Calculated properties

We ran rMS-RPBEl on Au substituting for Fe in L12 Ni3Fe [Pm-3m] (1 in 8) and found that its density of states within about 0.4 eV of the Fermi level is 0.682 states/eV per atom, its spin polarisation near the Fermi level is -56.25 %, its net spin moment of the cell is 37.81 μB and its largest spin moment on one atom is 3.094 μB. We ran r2SCAN+U on FeTaO4 [C2/m] and found that its log moment slope with log volume is 0.08 and its hydrostatic bulk modulus is 187 GPa. When Bi2Ga4O9 [Pbam] is calculated with vdW-DF3-opt2, the bulk modulus is 93 GPa. In experiments on Bi2Ga4O9 (Pbam), the bulk modulus is 102 GPa (synchrotron powder XRD in diamond anvil cell). When Na<sub>5</sub>Ta<sub>12</sub>N<sub>20</sub>(1 0 1) [C2/m, monoclinic] is calculated with DFT-r2SCAN, the surface energy is 1.0 J/m². When VPd<sub>2</sub> [Cmcm, orthorhombic] is calculated with DFT-HSE06 (remark: doubtful), the lowest optical phonon at the zone centre (negative if imaginary) is -276.3 cm⁻¹. When Ag<sub>3</sub>GeF<sub>7</sub> [Cm, monoclinic] is calculated with DFT-r2SCAN, the calculated least direct gap is 1.56 eV. We ran DFT-HSE06 on ReH<sub>7</sub>C<sub>2</sub>O<sub>5</sub> [P-1, triclinic] and found that its calculated least direct gap is 4.83 eV, its calculated band gap with spin-orbit coupling is 4.72 eV and its calculated least direct gap with spin-orbit coupling is 4.78 eV. When MgPd<sub>3</sub>Sb<sub>2</sub> [C2/m, monoclinic] is calculated with DFT-r2SCAN, the nearest neighbours (Pd–Sb) is 2.60 Å and the nearest neighbours (Mg–Pd) is 2.62 Å. We ran DFT-r2SCAN on Nb<sub>3</sub>Mo<sub>3</sub>SnSi [R3, rhombohedral] and found that its mean Bader charge (Nb) is 0.68 e, its mean Bader charge (Mo) is -0.16 e, its mean Bader charge (Sn) is -0.65 e and its mean Bader charge (Si) is -0.90 e. We ran DFT-r2SCAN on GdScO<sub>3</sub> (gadolinium scandium oxide) [Imma, orthorhombic] and found that its field gradient Vzz (Gd) is -20.0 ×10²¹ V/m², its field gradient's asymmetry (Gd) is 0.63, its quadrupole coupling size (Gd) is 616 MHz, its highest NQR line (Gd) is 328 MHz, its field gradient Vzz (Sc) is -2.36 ×10²¹ V/m² and its field gradient's asymmetry (Sc) is 0.99. When Cs<sub>2</sub>Li<sub>2</sub>HfS<sub>4</sub> [C2/m, monoclinic] is calculated with r2SCAN shifted to the HSE06 gap, the refractive index at 589 nm (at 5° from c) is 2.23, the refractive index at 589 nm (nearly perpendicular to the bc plane) is 2.36 and the refractive index at 589 nm (along b) is 2.41. We ran PET-OMat-S (machine-learned potential) on Ta2W3Sn [Cmmm] and found that its bulk modulus is 223 GPa. When LiDySn(0001) [P6<sub>3</sub>mc, hexagonal] (terminated by a half-occupied layer of Dy over 3 Li and, on the other side, terminated by a half-occupied layer of Dy over Li) is calculated with DFT-r2SCAN, the mean surface energy is 1.34 J/m² and the mean tensile surface stress averaged over directions is -0.2 N/m. We ran DFT-r2SCAN on TiPt2 [Immm] and found that its calculated band gap is 0.0 eV. We ran r2SCAN+rVV10 on PtZn3 [Pm-3m] and found that its bulk modulus is 156 GPa. When the (100) surface of Heusler LuNi2Sn [Fm-3m] (ending in half a plane of Ni over LuSn) is calculated with DFT-r2SCAN, the work function is 4.1 eV.